AcRhC2 in P4_1, tetragonal, temperature: 300; r2SCAN meta-GGA; r2SCAN Boltzmann-transport lattice thermal conductivity κl along the best-conducting direction at 300 K 10.56 W/(m·K); average lattice thermal conductivity κL at 300 K without isotope scattering (Boltzmann transport equation, r2SCAN) 9.96 W/(m·K); four-phonon (4ph) share of scattering among the phonons responsible for heat transport at 300 K from the Peierls–Boltzmann equation in r2SCAN 4.0 %; mean free path above which phonons carry half of the heat at 300 K (Boltzmann transport, r²SCAN) 56.9 nm; a-axis lattice thermal conductivity at 300 K (r2SCAN, phonon BTE) 10.56 W/(m·K); κph(300 K) parallel to b from the Peierls–Boltzmann equation at the r²SCAN level 10.56 W/(m·K)
cubic SrTiO3(100) with a monoclinic As2Te3(001) overlayer, lattice match 2; r²SCAN+rVV10; work of separation 0.403 J m-2; closest atomic contact across the interface 1.87 Å; interface dipole potential 0.398 eV
L12 zirconium trialuminide; SevenNet-l3i5 (machine-learned potential); Voigt–Reuss–Hill shear modulus 27.15 GPa; E_VRH 74.81 GPa; single-crystal elastic constant C11 137.7 GPa; single-crystal elastic constant C12 84.08 GPa; single-crystal elastic constant C44 27.37 GPa; Poisson's ratio (Voigt–Reuss–Hill average) 0.378 [experiment: ZrAl3 (I4/mmm): Young's modulus = 200 GPa (295 K, Berkovich nanoindentation), Poisson's ratio = 0.19 (single crystal)]
Ag4MgPd3O8 in C2/m, monoclinic; r2SCAN meta-GGA; ⟨V_Bader⟩(Ag) 19.2 Å^3; ⟨V_Bader⟩(Mg) 4.7 Å^3; ⟨V_Bader⟩(Pd) 11.7 Å^3; ⟨V_Bader⟩(O) 11.4 Å^3